At the HSE06 level, monoclinic barium bismuthate (C2/m) (+3% [001] uniaxial strain) shows a calculated band gap of 0.95 eV.
According to B3PW91, lutetium arsenate (I4_1/amd) has a calculated band gap of 6.04 eV.
According to HSE06, SrZnNpO5 (C2/c) has a calculated band gap of 3.65 eV.
According to HSE06, M-YTaO4 (C2/c) has a calculated band gap of 5.75 eV. Experimentally, it has an optical gap of 5.0 eV (single crystal, absorption edge from Tauc plots of polarized transmittance).
At the HISS level, the (110) surface plane of Y8RuCu2 (C2/m) (slab thickness = 9.6 Å) shows a calculated band gap of 0.00 eV.
According to r²SCAN, Y2PSe (Pmmn) has a calculated band gap of 0.00 eV.
According to HSE06, Ag2Al (Cmc2_1) has a calculated band gap of 0.00 eV.
According to G0W0 with spin-orbit coupling, Ge3TeSe2 (P3m1) has a calculated band gap of 0.58 eV.